Computed values

At the r2SCANh level, Ba4Ti3O10 (barium titanium oxide) in #42 shows an electronic permittivity of 4.70, a lowest optical vibration at Γ of 65 cm⁻¹ and a highest vibration at Γ, with the longitudinal shift of 689 cm⁻¹.
As measured, CeS (Fm-3m) has a volume of 24.11 Å³/atom (diffraction). According to r2SCANh, CeS (cerium sulfide) in #225 has a volume of 24.5 Å³ per atom.
At the r2SCAN+rVV10 level, Ta2O3(SeO4)2 in #166 shows a bulk over shear modulus of 1.48, a longitudinal sound speed of 4.82 km/s, a transverse sound speed of 2.88 km/s, a mean sound speed of 3.18 km/s, a Debye temperature of 392 K and a minimum lattice thermal conductivity of 1.0 W/(m K).
According to TM, a slab model of the (010) surface of AgAlTe2 (silver aluminum telluride) (approximately 9 Å thick, {110} in cubic notation, with sulfur replacing the outermost tellurium) has an electron affinity of 4.30 eV.
At the r2SCAN + spin-orbit coupling level, CsYBeTe3 (cesium yttrium beryllium telluride) in #63 shows a valence spin splitting of 0.00 meV, a valence spin splitting coefficient α of 0.00 eV Å, a conduction spin splitting of 0.00 meV and a conduction spin splitting coefficient α of 0.00 eV Å.
At the r2SCAN level, BaCe2MnS5 (barium cerium manganese sulfide) in #140 shows a density of 4.85 g/cm³.
At the r2SCAN level, KBaB5O9 in P21/c shows an elastic constant (C11) of 139 GPa, an elastic constant (C12) of 27.1 GPa, an elastic constant (C13) of 15.2 GPa, an elastic constant (C22) of 67.1 GPa, an elastic constant (C23) of 23.9 GPa and an elastic constant (C33) of 36.9 GPa.
At the r2SCAN level, the S 2p XPS peak of MgScGaS4 (magnesium scandium gallium sulfide) in #62 (reference: 2H-TaS2, in space group 194) shows a binding energy from the valence band top of 160.44 eV, a binding energy shift of -0.37 eV, an initial state part of the shift of -1.18 eV and a screening part of the shift of 0.81 eV.
At the r2SCAN+rVV10 level, Ru2Ag3As5 (ruthenium silver arsenide) in #36 shows a formation energy of -0.23 eV per atom.
According to r2SCAN, C4H10Cl2N6O4Zn in #14 (under 2 GPa) (remark: without LO-TO splitting) has a highest zone-center phonon frequency of 3558 cm⁻¹.
According to PBEsol, RbScHgBr6 in P312 (remark: doubtful) has a hole mass (harmonic mean over directions) of 2.900 m_e.
According to r2SCAN, BaAu6Sn4 intermetallic in #174 has a unscreened plasma energy of free electrons of 3.71 eV, a least unscreened plasma energy over polarisations of 3.00 eV, a lowest plasmon of 11.17 eV, a plasmonic quality −ε1/ε2 at 633 nm of 0.65, a sunlight absorbed by an opaque piece of 30 % and a daylight through a 10 nm film of 25 %.
At the HSE06+D3(BJ) level, ZrNbSe4 (zirconium niobium selenide) in #10 shows a lowest optical phonon at the zone centre (negative if imaginary) of 102.8 cm⁻¹.
According to r2SCAN, V4Mn5Si in P4/mmm has a formation energy of -0.25 eV per atom.
At the r2SCAN level, Ca3YbN2I2 in #156 shows an energy above hull of 46 meV/atom, a cohesive energy of 3.93 eV/atom, a density of 5.31 g/cm³ and a formation energy with spin-orbit coupling of -1.376 eV/atom.
According to r2SCAN, InSnP14 in Pnma has a volume of 22.4 Å³ per atom.